We ran optB88-vdW on HfOS (space group P213, No. 198) (uniaxial [001] strain of +1.5%) and found that its calculated band gap Eg is 2.74 eV.
When TlSbSi2Se6 (space group P-1, No. 2) is calculated with HSE06, the calculated band gap Eg is 2.53 eV.
When ordered CdTe0.25Se0.75 (space group P-43m, No. 215) is calculated with HSE06 with spin-orbit coupling, the calculated band gap Eg is 1.21 eV.
In the lab, LaGe5 (Immm) shows a band gap of 0 eV (a metal, no gap). When LaGe5 (space group Immm, No. 71) is calculated with PBEsol, the calculated band gap Eg is 0.00 eV.
We ran HSE06 on ordered CuIn0.5Al0.5Se2 (space group I-4, No. 82) and found that its calculated band gap Eg is 1.50 eV.
When Cd2ZnTe2Se (space group Cmc21, No. 36) is calculated with r2SCAN, the calculated band gap Eg is 1.29 eV.
We ran HSE06 on CuPd3O8 (space group C2/m, No. 12) and found that its calculated band gap Eg is 0.90 eV.
When AgZn2F6 (space group P42/mnm, No. 136) is calculated with HSE06, the calculated band gap Eg is 2.53 eV.
When unstrained CdS (hexagonal (greenockite)) is measured, the band gap is 2.42 eV (direct). We ran DD-RSH-CAM on rock-salt CdS (uniaxially strained by +4.5% along [001], zero transverse strain) and found that its calculated band gap Eg is 1.36 eV.
When NiRhF6 (space group R-3, No. 148) is calculated with HSE06, the calculated band gap Eg is 2.00 eV.
We ran rev-vdW-DF2 on Sc2Mg3Ge (space group Pm) (on the lattice of Sc2Pb3Ge) and found that its calculated band gap Eg is 0.00 eV.
When CsFe2AuBr8 (space group C2/m, No. 12) is calculated with r2SCAN+U+rVV10, the calculated band gap Eg is 1.36 eV.